Reported measurements

By experiment, one obtains for FePt3 (L1_2, Pm-3m, Z = 1) a unit cell volume of 58.41 Å³.
Measurements on KCrP2S7 (C2, Z = 2, diffraction) yield a unit cell volume of 509.6 Å³.
Measurements on MgSiO3 (P21/c, Z = 8, diffraction) yield a unit cell volume of 418.1 Å³.
Measurements on TlCa2Ba2Cu3O9 (1223, tetragonal, P4/mmm, Z = 1, ceramic, 298 K, powder x-ray diffraction) yield a unit cell volume of 234.4 Å³.
Measurements on KCaI3 (Cmcm, Z = 4) yield a unit cell volume of 800.8 Å³.
By experiment, one obtains for Lu2Mn2O7 (Fd-3m, 88 atoms per cell, powder, X-ray diffraction) a unit cell volume of 942.1 Å³.
Measurements on NiZn (β, CsCl (B2) type, Pm-3m, Z = 1, high-temperature phase, near-equiatomic, not retained by quenching, X-ray diffraction) yield a unit cell volume of 24.74 Å³.
Measurements on Pb (Fm-3m, 4 atoms per cell) yield a unit cell volume of 122 Å³.